Computed values

We ran r2SCAN on Ti$_{3}$Ru$_{4}$Sn$_{4}$ in R$\bar{3}$m and found that its net magnetic moment μ is 0.00 Bohr magnetons per atom.
When Sb on the Se site ($\mathrm{Sb_{Se}}$) (site 2 of 3) in In$_{3}$GaSe$_{3}$S in P3m1 (ε$_{biaxial}$ = -1.5%, strain plane (0001) in the ordered-cell basis, Sb doping level 16.7%) is calculated with PBE+D3 (remark: doubtful), the net μ$_{spin}$ per cell is 0.190 Bohr magnetons and the largest on-site spin moment is 0.148 Bohr magnetons.
When Y$_{2}$ScInN$_{4}$ in P4mm is calculated with GW (G₀W₀@PBE), the calculated E$_{g}$^dir is 0.956 eV.
We ran r2SCAN on CoCuAl$_{3}$ in P3m1 and found that its lowest ω$_{opt}$(Γ) (< 0 if imaginary) is 186.9 cm⁻¹.
We ran PBEsol+DMFT at 600 K with a fixed double counting, paramagnetic on Hf$_{2}$Ti$_{3}$S$_{2}$ in C2/m (double counting: fixed, kelvin: 600) and found that its band gap of the paramagnetic state from DMFT is 0.0 eV, its DMFT mass enhancement 1/Z is 1.2, its Sommerfeld constant per formula unit calculated within DMFT is 20.4 mJ/(mol K²), its largest screened local moment along one axis from paramagnetic DMFT is 0.2 Bohr magnetons and its maximum DMFT instantaneous local moment √⟨m_z²⟩ is 1.64 Bohr magnetons.
We ran r2SCAN with independent particles and HSE06's gap, where absorption reaches 1 per μm on chalcopyrite CdGeP$_{2}$ in I$\bar{4}$2d (gap: HSE06, wavelength: 589, thickness: 500) and found that its absorption onset (α = 1 μm⁻¹) is 1.88 eV.
When FeHf4I4 in Ibam is calculated with r2SCAN+rVV10, the net magnetic moment μ is 0.00 Bohr magnetons per atom.
When FeVF$_{8}$ in P2$_{1}$ (transition: Néel) is calculated with PBE force theorem, mean field, the mean-field T_N from force-theorem exchange parameters is 905 K.
We ran PBEsol on Mg$_{2}$PdPt$_{4}$Zn$_{3}$ in Pmmm and found that its density is 13.03 g cm⁻³ and its density of states at the Fermi energy is 0.20 per eV per atom.
We ran r2SCAN on LiTaS$_{2}$ in P$\bar{6}$m2 and found that its volume per atom is 16.1 A^3/atom.
We ran r2SCAN on L12 Pt$_{3}$Y in Pm$\bar{3}$m and found that its volume per atom is 17.2 A^3/atom. Experimentally, it has a volume of 16.93 Å³/atom (diffraction).
We ran r2SCAN on cubic RuTe$_{2}$ and found that its density is 8.85 g cm⁻³, its energy above the lowest-energy combination of other phases is 11 meV/atom and its atomization energy per atom is 4.00 eV/atom. When RuTe2 (Pa-3) is measured, the density is 9.066 g/cm³ (pyrite).